Calculated properties

PtBi2S (R-3m, rhombohedral) by r2SCAN meta-GGA -> bare conduction-electron plasma energy E_p 6.79 eV, minimum Drude plasma frequency over polarization directions 6.51 eV, lowest plasmon energy 8.98 eV, Q_LSP (−ε′/ε″) at 633 nm 0.09, percentage of solar radiation absorbed by an opaque slab 30 %, luminous transmittance of a 10 nm thick film 16 %
ZnO/Mg0.0625Zn0.9375O on ZnO(0001) by HSE06 with spin–orbit coupling (remark: this method failed a lab check: barrier for holes) -> band offset VBM(ZnO) − VBM(Mg0.0625Zn0.9375O) 0.0384 eV
Ca2Rh4GeAs3 (P-4m2, tetragonal) by r2SCAN meta-GGA -> energy width ΔE of the hyperbolic window 0.00 eV, average interband dielectric loss factor ε″ over the 800–2500 nm band 40
AgAuIn4 (P4/mmm, tetragonal) by r2SCAN meta-GGA -> imaginary part of the interband dielectric function at 0.5 eV 51, imaginary part of the interband dielectric function at 0.75 eV 35, imaginary part of the interband dielectric function at 1 eV 30, imaginary part of the interband dielectric function at 1.25 eV 23, imaginary part of the interband dielectric function at 1.5 eV 22, imaginary part of the interband dielectric function at 2 eV 35
K3PS4 (Pnma, orthorhombic) by r2SCAN meta-GGA -> non-SOC r2SCAN band gap 3.40 eV
ScTaAl4 (F-43m, cubic) by r2SCAN meta-GGA -> elastic constant C11 277 GPa, elastic constant C12 51.9 GPa, elastic constant C44 99.2 GPa
Ga2Sn2S5 (Pna21, orthorhombic) by r2SCAN+rVV10 -> length of lattice vector a 12.406 Å, unit-cell parameter b 6.248 Å, lattice constant c 10.877 Å [expt.: a = 12.41, b = 6.22, c = 10.88 Å (diffraction, on the paper's own axes)]
BaAuSn4 (Cmcm, orthorhombic) by r2SCAN meta-GGA -> imaginary part of the interband dielectric function at 3 eV 12, imaginary part of the interband dielectric function at 5 eV 4.3
monoclinic NaSbS2 (C2/c) by r2SCAN with spin–orbit coupling -> S_undoped(900 K) -101 μV/K
Zn2TeSe (I-42d), (102) surface, ending in Zn over Zn2Te2Se2, from the bulk band edges by r2SCAN+rVV10 -> VBM depth below vacuum 5.6 eV
C20H10F2N2O2 (P-1) by r2SCAN with spin–orbit coupling -> spin-orbit-induced spin splitting in the valence band 0.00 meV, coefficient α of the SOC-induced valence-band spin splitting 0.00 eV Å, conduction-band spin splitting 0.00 meV, spin-splitting strength α in the conduction band 0.00 eV Å
LuAsO4 (I41/a) by optB86b-vdW -> theoretical direct gap E_g,dir 3.422 eV
CuIrO4 (I41md, tetragonal) by r2SCAN meta-GGA -> first-neighbor distance r(Ir–O) 1.91 Å, first-neighbor distance r(Cu–O) 1.92 Å
amorphous Ge40Si12Te28Se20 by r2SCAN with HSE06's shift (remark: a learned potential made the glass; this method failed a lab check: Tauc gap, between like materials) -> theoretical Tauc band gap 0.786 eV
C18H20CuN6O14 (P-1, triclinic) by HSE06 hybrid DFT -> highest Cu on-site moment magnitude within atom-centered spheres 0.76 Bohr magnetons
SrZn2As2(0001) (P-3m1) on top of GeSe(001) (Pnma) by r2SCAN+rVV10 -> work per unit area to separate the interface into two free surfaces 0.42 J/m^2, shortest interfacial contact distance 2.36 Å, potential step due to the interface dipole 0.14 eV